r2SCAN run on Mn-Au-Zn compound MnAu8Zn6 (space group R-3) finished: volume per atom = 17.6 Å3/atom
PBEsol run on Au (space group Fm-3m), +3% uniaxial strain along [001] finished: volume per atom = 17.1 Å3/atom; vs expt.: unstrained Au (Fm-3m): volume 16.96 Å³/atom (diffraction)
r2SCAN+rVV10 run on Rb3Zr2I7 (space group C2/c) finished: volume per atom = 39.9 Å3/atom
r2SCAN run on AlB2N3 (space group Cmc2_1), (001) biaxial strain, ε = +1% finished: volume per atom = 7.3 Å3/atom
r2SCAN run on Na3PSe4 (sodium tetraselenophosphate) (space group Pmn2_1) finished: volume per atom = 29.7 Å3/atom
rVV10 run on ilmenite FeTiO3 (space group R-3) finished: volume per atom = 10.6 Å3/atom; vs expt.: volume 10.53 Å³/atom (diffraction)
r2SCAN run on orthorhombic distrontium germanide (space group Pnma) finished: volume per atom = 33.7 Å3/atom; vs expt.: volume 33.67 Å³/atom (diffraction)
r2SCAN+rVV10 run on In3SnBi2 (space group C2/c) finished: volume per atom = 29.0 Å3/atom